Computed values

Ba2CoFeO5 (P4/mmm, tetragonal) | the learned potential PET-OMATPES, at its own relaxed structure and not DFT's | equilibrium volume predicted by a machine-learned interatomic potential: 14.21 Å³/atom | formation energy ΔEf with structures relaxed and evaluated by a machine-learned interatomic potential: -2.107 eV per atom | formation energy with respect to competing phases, with relaxations and energies from the same ML interatomic potential: 91 meV per atom
Pd2Pb (Pnma) | DFT-r2SCAN | shear modulus μ: 25 GPa | Young's modulus: 69 GPa
ZrSnSe3 (Pnma, orthorhombic) | r2SCAN+rVV10 | ρ: 5.47 g cm⁻³ | decomposition energy (negative if stable): -2 meV per atom | cohesive energy Ec: 4.65 eV per atom
SnSiC2 (R3m) | DFT (LDA) | effective mass of electrons: 0.32 m_e
GaB5N5P (P3m1, trigonal) | r2SCAN+D3(BJ) | DOS within ~0.4 eV of EF: 0.247 states/eV per atom
Sb2Se2Te (R-3m), sheet, 3 layers | PBE+D3(BJ) | energy of cleavage: 0.44 J/m^2
ScAlN2 (C2/m) | PET-OMAD-S (machine-learned potential) | V/N: 11.4 Å³/atom
B2 IrAl (Pm-3m) | DFT-PBE (remark: doubtful) | DOS within ~0.2 eV of EF: 0.288 states/eV per atom
SrMg2Sb2 (P-3m1), on the lattice of CaMg2Sb2 | DFT-r2SCAN | effective mass of electrons: 0.31 m_e
c-BN, +1% biaxial strain in the (110) plane | DFT-PBEsol | wavenumber of the lowest-lying optical phonon at the Brillouin zone centre (negative if imaginary): 1009 cm⁻¹ | lattice thermal conductivity at 300 K, averaged over x, y and z: 787.6 W m⁻¹ K⁻¹ | average lattice thermal conductivity of the isotopically pure crystal at 300 K: 1676 W m⁻¹ K⁻¹ [measured: unstrained BN (cubic, F-43m): thermal conductivity 6 W/(cm K) (300 K)]
Cs3Ga3As4O12 (P-43m, cubic), gap: G0W0 | the Bethe-Salpeter equation (on r2SCAN's bands) | Eb^BSE (lowest singlet exciton): 1.171 eV | splitting between the lowest singlet and the lowest bright exciton: 279 meV | offset above S1 of the lowest singlet exciton that is not optically dark: 279 meV | ΔEST: 703.3 meV
Nb4Fe4SbAs3 (P-43m) | DFT-PBEsol | theoretical bandgap energy: 0.48 eV
Y2Co2H7 (C2/m, monoclinic) | DFT-r2SCAN | theoretical bandgap energy: 0.00 eV
antiperovskite K3AuO, -0.5% biaxial strain in the (001) plane | DFT-PBEsol (remark: doubtful) | effective mass of electrons: 0.34 m_e
NaCrTiO4 (P2/m) | DFT-r2SCAN | B0: 89 GPa
CuCr2O4 (I41/amd, tetragonal) | DFT-HSE06 | magnetic moment: 0.00 μB per atom [measured: net moment 0.104 μB/atom (at 2 K, by SQUID magnetometry, on a powder)]
Ca2Bi (I4/mmm) | r2SCAN+rVV10 | E_form: -0.94 eV per atom
Pt2CuAl (I-4m2, tetragonal) | DFT-PBEsol | wavenumber of the lowest-lying optical phonon at the Brillouin zone centre (negative if imaginary): 115.8 cm⁻¹
ZnSiN2 (P3m1, trigonal) | DFT-PBEsol | wavenumber of the lowest-lying optical phonon at the Brillouin zone centre (negative if imaginary): 162.7 cm⁻¹
CuSi2P2 (P1, triclinic) | DFT-r2SCAN | V/N: 17.8 Å³/atom
PbInCl3 (R3c) | DFT-r2SCAN | effective mass of electrons: 1.30 m_e
Cs2PtHg (P-3m1) | r2SCAN+rVV10 | E_form: -0.23 eV per atom
Nb5Te4 (I4/m, tetragonal) | r2SCAN+rVV10, for the best-conducting or the mean polarisation | lowest plasmon energy (best-conducting or mean polarization): 20.04 eV
Ca2N (R-3m, rhombohedral), (11-20) facet, 3.6 Å film | DFT-r2SCAN (remark: doubtful: it includes the strain energy of another functional's geometry) | γ_surf: 0.73 J/m^2